Simulation summary

tetragonal AsIrLa in #109 | r²SCAN | avg. Bader charge (La) 1.65 e | avg. Bader charge (Ir) -1.06 e | avg. Bader charge (As) -0.59 e
trigonal ordered GaSe<sub>0.5</sub>S<sub>0.5</sub> in #156, uniaxial strain ε = +1% along [1-100] | HSE06+D3(BJ) | minimum optical phonon frequency ω<sub>min</sub> at the Γ point (imaginary modes negative) 24.23 cm-1
rhombohedral PdTe<sub>6</sub>Ti<sub>3</sub> in #148 | r²SCAN | N_4d(E<sub>F</sub>) of Pd in states/(eV·Pd atom) 0.45 | N_3d(E<sub>F</sub>) of Ti in states/(eV·Ti atom) 0.86 | N_5s(E<sub>F</sub>) of Te in states/(eV·Te atom) 0.016 | N_5p(E<sub>F</sub>) of Te in states/(eV·Te atom) 0.24
cubic AuCu<sub>2</sub>Pd in #225, 197Au Mössbauer effect | r²SCAN | Au Mössbauer ΔE<sub>Q</sub> 0.00 mm/s
Mg2Pd4Sn3, (001) film, about 9 Å thick ({0001} on the underlying hexagonal axes) | GGA-PBEsol | DOS within ~0.2 eV of E<sub>F</sub> 0.664 states/eV per atom
cubic Fe<sub>4</sub>MgP<sub>12</sub> in #204 | r²SCAN | magnetisation μ<sub>0M</sub> 0.080 T | spin polarization of the density of states at the Fermi level -77 %
hexagonal CrS<sub>6</sub>Ta<sub>3</sub> in #182 | r²SCAN | electronic density of states N(E<sub>F</sub>) with SO coupling 0.18 per eV per atom | cohesive energy including spin-orbit coupling 5.62 eV atom⁻¹
monoclinic BaO<sub>8</sub>P<sub>2</sub>Si in #12, uniaxial strain ε = -3% along [010] | r²SCAN | strain energy 9.395 meV per atom | uniaxial stress (tension positive) -8.000 GPa
P21/m ZrS3(001) on R3m InSe(0001) | r2SCAN+rVV10 | work per unit area to separate the interface into two free surfaces 0.290 J m-2 | shortest interfacial contact distance 3.64 angstrom | interface dipole -0.0302 eV
orthorhombic InOSc<sub>3</sub> in #63 | r²SCAN | ε<sub>1</sub> at 633 nm 0.28 | imaginary part of the dielectric function at 633 nm 21
SrGd2Al2O7 in I4/mmm | r²SCAN | K<sub>0</sub> 188 GPa; vs experiment: bulk modulus = 174.5 GPa (polycrystal, sound velocity)
BaCdPoO in P63mc | r2SCAN+rVV10 | avg. Bader charge (Ba) 1.49 e | avg. Bader charge (Cd) 0.62 e | avg. Bader charge (Po) -0.76 e | avg. Bader charge (O) -1.35 e